HSE12s gives Mg2NiAg in Fm-3m a volume per atom of 16.1 Å³/atom.
r2SCAN predicts that CuAu3GaAl in P21/m has a volume per atom of 16.1 Å³/atom.
r²SCAN+U gives Rb2Zn3PuF12 in C2/m a volume per atom of 14.9 Å³/atom.
r2SCAN gives KRuV2O8 in C2/m a volume per atom of 15.6 Å³/atom.
PBEsol gives VPtAl2 in P4/mmm a volume per atom of 14.1 Å³/atom.
r2SCAN predicts that SnGe5Se5Te in P2/m (under 3 GPa) has a volume per atom of 22.7 Å³/atom.
r2SCAN predicts that InScZnO4 in R3m (-2% biaxial strain parallel to (0001)) has a volume per atom of 12.4 Å³/atom.
PBEsol gives Hf5C4Se in R-3m a volume per atom of 13.6 Å³/atom.
r²SCAN+rVV10 gives TlCdCl3 in Pnma a volume per atom of 25.7 Å³/atom. In experiments on it, the volume is 26.44 Å³/atom (diffraction).
r2SCAN predicts that Ca3RhSn3 in C2/m has a volume per atom of 26.8 Å³/atom.
r2SCAN predicts that La3YO6 in C2/m has a volume per atom of 15.7 Å³/atom.
r²SCAN+rVV10 predicts that Rb2Ag3Cl5 in C2/m has a volume per atom of 25.8 Å³/atom.
r2SCAN gives FeGa2Ge in P21/c a volume per atom of 15.6 Å³/atom.
SCAN+rVV10 predicts that Mg4SnGeO8 in P3m1 has a volume per atom of 11.3 Å³/atom.
r2SCAN gives BiScSe in P4/nmm a volume per atom of 25.6 Å³/atom.
PET-OMat-S (machine-learned potential) predicts that CoPt3 in Pm-3m has a volume per atom of 14.6 Å³/atom. Experimentally, it has a volume of 14.06 Å³/atom (diffraction).
HSEsol gives Ba2SnTe3 in C2/c a volume per atom of 39.2 Å³/atom.
r2SCAN predicts that Ni4Rh3Cu in I4/mmm has a volume per atom of 12.1 Å³/atom.
r2SCAN gives YMg2AgAu4 in R-3m a volume per atom of 19.4 Å³/atom.
PBEsol predicts that IrCo2Ni2 in P4/n has a volume per atom of 11.1 Å³/atom.
r2SCAN gives BeInF5 in C2/c a volume per atom of 13.5 Å³/atom.
r²SCAN+D3(BJ)-ATM predicts that Ag4SbBi in F-43m has a volume per atom of 20.9 Å³/atom.
r2SCAN gives Tl2C2O4 in P21/c a volume per atom of 16.1 Å³/atom. In experiments on Tl2C2O4 (P21/c), the volume is 15.88 Å³/atom (296 K, diffraction).
HSE06 predicts that Cr3MnO8 in Cm has a volume per atom of 10.8 Å³/atom.
r2SCAN predicts that Sc4N in P-3m1 has a volume per atom of 19.5 Å³/atom.
r2SCAN predicts that YNi3As2 in P-3m1 has a volume per atom of 14.8 Å³/atom.
PBEsol gives NaAlSe2 in I-42d a volume per atom of 25.8 Å³/atom. In the lab, NaAlSe2 (C2/c) shows a volume of 24.88 Å³/atom (diffraction).
r2SCAN gives Sr7Nb6O21 in R-3 a volume per atom of 13.3 Å³/atom. In the lab, it shows a volume of 13.20 Å³/atom (diffraction).
r2SCAN gives Ba2MgNiIn6 in R-3m a volume per atom of 28.9 Å³/atom.
r²SCAN+rVV10 predicts that LiZn2GaCl6 in C2/c has a volume per atom of 25.0 Å³/atom.
HSE06 predicts that LiNbIrAl in P-42m (-1.6% biaxial strain parallel to (100)) has a volume per atom of 14.4 Å³/atom.
r2SCAN predicts that Sr3La4O9 in R3 has a volume per atom of 18.6 Å³/atom.